First-principles data

At the PBEsol ΔSCF, scaled to measurement level, Cs2CaH2Cl2 [I4/mmm, tetragonal] shows a predicted lowest Ce³⁺ 4f → 5d excitation energy of 2.73 eV.
At the r²SCAN level, Y3Pt8Au [R3m, rhombohedral] shows a density of electronic states at εF of 0.49 per eV per atom.
At the HSE06 level, the C interstitial (C_i) in a-Ta2O5 (mean over sites) (remark: this method failed its lab check; a learned potential made the glass) shows a trap level Et − Ev (-2/-4) of 3.96 eV, a trap depth Ec − Et (-2/-4) of 0.93 eV, a trap level Et − Ev (+2/-1) of 3.85 eV, a trap depth Ec − Et (+2/-1) of 1.03 eV, a trap level Et − Ev (+1/-2) of 3.76 eV and a trap depth Ec − Et (+1/-2) of 1.12 eV.
According to r²SCAN, Au3InSb2 [I4/mmm, tetragonal] has an energy width ΔE of the hyperbolic window of 0.00 eV and a mean imaginary part of the interband dielectric function from 800 to 2500 nm of 48.
At the r²SCAN level, K7(P6O18)(NO3)·H2O [P1] shows a pressure derivative of the band gap of 6.2 meV/GPa, a calculated dE_g/d ln V of -0.17 eV, a calculated volume deformation potential of the minimum direct band gap of -0.09 eV and a bulk modulus −V(∂P/∂V) of 28.0 GPa.
At the r²SCAN level, LiGdSe2 [R-3m, rhombohedral] shows an ab-plane effective electron mass of 0.55 m_0 and an effective mass of electrons along the crystallographic c axis of 0.59 m_0.
According to r²SCAN, YMo2SbO9 [C2/c] has a bulk/shear modulus ratio of 1.80, a compressional wave velocity of 4.53 km/s, a vt of 2.56 km/s, a mean sound velocity vm of 2.85 km/s, a Debye temperature θD of 339 K and a minimal lattice thermal conductivity (k_min) of 0.86 W m⁻¹ K⁻¹.
According to r²SCAN+rVV10, SrAgAs [P63/mmc, hexagonal] has a density ρ of 6.12 g/cc, a formation energy ΔEcp relative to the most competing phases of -58 meV atom⁻¹ and a cohesion energy of 3.65 eV per atom.
At the r²SCAN level, the (110) surface of Bi2MgO6 [P42/mnm] shows a surface energy σ of 1.1 J/m2.
At the r²SCAN level, the (021) surface plane of Ba5Si2N6 [P212121, orthorhombic] (terminated by 2 Ba over Ba, N, N and 2 Ba, from the bulk band edges) shows a surface IP of 2.1 eV.
At the r²SCAN+U level, BaCr2O4 [Pmmn] (at 600 K) shows a median group velocity vg of the heat carriers in the direction of maximum thermal conductivity of 3.2 km/s and a median relaxation time τ of the heat carriers in the direction of maximum thermal conductivity of 2.3 ps.
According to PBEsol, Hf4CoAg [P4/mmm] has a frequency of the lowest Γ-point optical mode (negative values denote imaginary frequencies) of 51.72 cm-1.
According to HSE06, monoclinic K3Co(CN)6 has a calculated band-gap energy of 6.9 eV.
According to r²SCAN, Au3Cd5 [I4/mcm, tetragonal] has an elastic constant C11 of 147 GPa, an elastic constant C12 of 67.4 GPa, an elastic constant C13 of 54.9 GPa, an elastic constant C33 of 142 GPa, an elastic constant C44 of 12.5 GPa and an elastic constant C66 of 38.9 GPa.
At the r²SCAN level, Ti8CN2 [C2/m, monoclinic] shows a CIELAB lightness L* of 77, a CIELAB a* (+ red, − green) of -1, a b* value of 2 and a colour coordinate C* (CIELAB) of 3.
At the DD-RSH-CAM level, an O monovacancy (V_O) in CaAl2SiO6 [Cc, monoclinic] (site 4a at 0.37 0.22 0.08) (remark: further charges may be stable) shows a trap level Et − Ev (+2/+1) of 5.50 eV, a trap depth Ec − Et (+2/+1) of 3.21 eV, a trap level Et − Ev (+1/0) of 5.50 eV and a trap depth Ec − Et (+1/0) of 3.21 eV.
At the r²SCAN level, Sr3Zn4Ge4 [Immm] shows a compression modulus of 57 GPa.
According to r²SCAN, BaTiO3 (barium titanate) [P21/m, monoclinic] has an elastic constant C46 of 7.7 GPa.
At the r²SCAN level, K4Li2TiGe4O13 [P4nc, tetragonal] shows a hole effective mass in the ab plane of 6.8 m_0.
At the AMSET without the carriers' screening of phonons (r²SCAN's bands fitted to HSE06's, with spin-orbit coupling) level, KGaSb4 [Pnma] (temperature: 600, bands: hse06, carriers: holes, doping: 19) shows a p-type Seebeck coefficient S (10¹⁹ cm⁻³, 600 K, AMSET) of 312 μV K⁻¹, an AMSET power factor S²σ at optimal hole doping at 600 K of 7.8 μW/(cm K²), a p-type PF_max (AMSET, best axis, 600 K) of 24.6 μW/(cm K²), a p-type power factor anisotropy at 600 K (AMSET, best-axis peak over worst-axis value at the same doping) of 177.6 and a p-type zT_max at 600 K for an assumed κ_lat of 0.38.
According to PET-OMat-S (machine-learned potential), Mn on the Pd site (Mn_Pd) (site 2 of 4) in Pd9Ni2Te [P4/mmm, tetragonal] (1 in 18) has a substitution energy of -0.9 eV.
At the r²SCAN level, ScRh2PtB [P4/mmm, tetragonal] shows an interband contribution to ε2 at 3 eV of 17 and an interband contribution to ε2 at 5 eV of 7.8.
At the r²SCAN level, La3Pd3Ga [C2/m] shows a 5d orbital population per La atom (occupied states) of 2.1, an occupied La 5d band centre relative to EF of -2.12 eV, a 4f orbital population per La atom (occupied states) of 0.2, an occupied La 4f band centre relative to EF of -2.04 eV, a 4d orbital population per Pd atom (occupied states) of 9.2 and an occupied Pd 4d band centre relative to EF of -3.41 eV.
According to r²SCAN shifted to the HSE06 gap, RbZn4Sb3O12 [R3] has an energy at which direct absorption first reaches 1 per micrometre of 3.87 eV, a calculated absorption onset relative to the band gap of 0.22 eV, an energy at which direct absorption first reaches 10 per micrometre of 4.85 eV, a direct absorption coefficient at 589 nm of 0.00 per μm and an ideal solar cell efficiency for a 0.5 μm thick absorber with direct absorption only of 0.1 %.
According to r²SCAN+rVV10 with HSE06 band edges, the H interstitial (H_i) in Mg3TeSe2 [Cc, monoclinic] (in the growth that favours it most) has a formation energy for EF in the middle of the band gap of 1.88 eV.
According to PBEsol, B5Al3P5As3 [P3m1] has a C33 of 313.1 GPa, a C44 of 50.92 GPa, a Poisson's ratio from the Hill-averaged bulk and shear moduli of 0.245, a HV (empirical estimate) of 10.38 GPa, a longitudinal acoustic velocity (polycrystalline average) of 7.646 km/s and a transverse acoustic velocity vT in polycrystalline form of 4.443 km/s.
According to r²SCAN, Dy2MoO6 (dysprosium oxymolybdate) [C2/c, monoclinic] has an E(VB) − E(VB−1) of 0.30 eV.
According to HSE06, ScGaAl2N4 [Cmmm] (+0.75% uniaxial strain along [100]) has a frequency of the lowest Γ-point optical mode (negative values denote imaginary frequencies) of 179.3 cm-1.
At the r²SCAN level, ZrNi4Rh [F-43m, cubic] shows a bare Drude plasma energy of 3.08 eV, a lowest-energy plasmon of 9.37 eV, a localised surface plasmon Q factor (−ε1/ε2) for 633 nm light of 0.14, a total solar absorptance of an opaque surface of 36 %, a daylight transmittance of a 10 nm film of 18 % and a mean imaginary part of the interband dielectric function from 800 to 2500 nm of 66.
At the r²SCAN level, La2Mg6Ag3 [P-62m, hexagonal] shows an EFG Vzz (La) of -1.77 ×10²¹ V/m², an electric field gradient asymmetry η at the lanthanum nucleus of 0.00, a modulus of the lanthanum nuclear quadrupole coupling e²Qq/h of 8.83 MHz, a highest nuclear quadrupole resonance frequency of lanthanum of 1.89 MHz, an EFG Vzz (Ag) of 1.11 ×10²¹ V/m² and an electric field gradient asymmetry η at the silver nucleus of 0.48.
At the PBEsol level, the (100) surface of CdSn4Te5 [I4/m] (9.8 Å film) shows a surface EA of 4.1 eV.
At the HSE06 + SOC level, electron carriers in C10H16O10Zn [P-1, triclinic] shows a thermopower S with 1e+18 carriers/cm³ at room temperature of -614 μV K⁻¹, a thermopower S with 1e+19 carriers/cm³ at room temperature of -416 μV K⁻¹, a thermopower S with 1e+20 carriers/cm³ at room temperature of -224 μV K⁻¹ and a thermopower S with 1e+21 carriers/cm³ at room temperature of -71 μV K⁻¹.